DFT results

Within PBEsol, Ga3AlN2As2 (Pmm2, #25) is found to have a mean atomic volume of 16 A^3/atom.
La2AlTe (Cmcm) was studied in r²SCAN, where its mean atomic volume equals 33 A^3/atom.
Within r²SCAN, Gd3NbO4S3 (Pna21, #33) is found to have a mean atomic volume of 16 A^3/atom. Experiment gives it a volume of 16.25 Å³/atom (293 K, diffraction).
CsMnScCl6 (P312) was studied in r2SCAN+U+rVV10, where its mean atomic volume equals 32 A^3/atom.
rock-salt PbSe (Fm-3m) (-1.2% uniaxial strain along [111]) was studied in N12, where its mean atomic volume equals 29 A^3/atom. In experiments on unstrained PbSe (Fm-3m), the volume is 28.67 Å³/atom (298 K, diffraction).
Y2AgAl (Fm-3m, #225) was studied in r²SCAN, where its mean atomic volume equals 24 A^3/atom.
Within AM05+U, Pb4GeS2Se3 (R-3m, #166) is found to have a mean atomic volume of 26 A^3/atom.
MoO3 (P63cm) was studied in r2SCAN+U, where its mean atomic volume equals 15 A^3/atom. Measurements on MoO3 (Pnma) find a volume of 12.69 Å³/atom (diffraction).
Within PET-MAD-S 1.6 (machine-learned potential), Hf3SiO (Cmcm, #63) (under 3 GPa pressure) is found to have a mean atomic volume of 15 A^3/atom.
Sr2Bi2Te5 (P-3m1) was studied in r2SCAN+rVV10, where its mean atomic volume equals 36 A^3/atom.
Within r2SCAN+rVV10, C12H12O4 (C2/m, #12) is found to have a mean atomic volume of 9 A^3/atom. In the lab, it shows a volume of 9.20 Å³/atom (293 K, diffraction).
Tb3Ag3Ga8 (Immm, #71) was studied in r²SCAN, where its mean atomic volume equals 19 A^3/atom.
Within MACE-MPA-0+D3(BJ) (machine-learned potential), AlNbO4 (Cmmm, #65) (under uniaxial strain of -3% in the [100] direction) is found to have a mean atomic volume of 10 A^3/atom.
Cs4Hg3Cl10 (I4/mmm, #139) was studied in r2SCAN+rVV10, where its mean atomic volume equals 31 A^3/atom.
Na6SrBr8 (Fm-3m, #225) was studied in r2SCAN+rVV10, where its mean atomic volume equals 28 A^3/atom.
BiGaO3 (Pnma, #62) was studied in r²SCAN, where its mean atomic volume equals 12 A^3/atom.
Within HSE06+D3(BJ), Nb3S5Se (P3m1) is found to have a mean atomic volume of 18 A^3/atom.
Within r²SCAN, TaO2F (Imma, #74) is found to have a mean atomic volume of 15 A^3/atom.
Within PBEsol, KCaCoH6 (F-43m, #216) is found to have a mean atomic volume of 11 A^3/atom.
Mg4SnSe2Te3 (R3m) (+1% biaxial strain in the (0001) plane) was studied in HISS+SOC, where its mean atomic volume equals 25 A^3/atom.
Hf3TiO8 (Pmmm) (at 1.5 GPa) was studied in PET-OMAD-S (machine-learned potential), where its mean atomic volume equals 10 A^3/atom.
Within HSE06, RbRuF6 (R-3m, #166) is found to have a mean atomic volume of 17 A^3/atom.
KInGe2Cl8 (P-1, #2) was studied in r2SCAN+rVV10, where its mean atomic volume equals 27 A^3/atom.
TaNiSi (F-43m) (at 10 GPa) was studied in HSE06, where its mean atomic volume equals 14 A^3/atom.